Calculated properties

## 3C-SiC (F-43m), +0.5% biaxial strain in the (111) plane
PBEsol on HSE06 bands + spin-orbit coupling results
spherically averaged electron mobility μn (300 K): 2084 cm2/V·s
directionally averaged electron mobility in the plane of the applied strain at T = 300 K: 2103 cm2/V·s
electron mobility μe normal to the strain plane at 300 K: 2044 cm2/V·s
Tr(μh)/3 at T = 300 K: 226.2 cm2/V·s
mean mobility of holes parallel to the strained plane at 300 K: 115.4 cm2/V·s
hole mobility μh normal to the plane of strain at 300 K: 448.0 cm2/V·s
observed: unstrained SiC (3C, F-43m): hole mobility 40 cm²/(V s) (298 K); unstrained SiC (F-43m): electron mobility 800 cm²/(V s) (295 K, Hall mobility)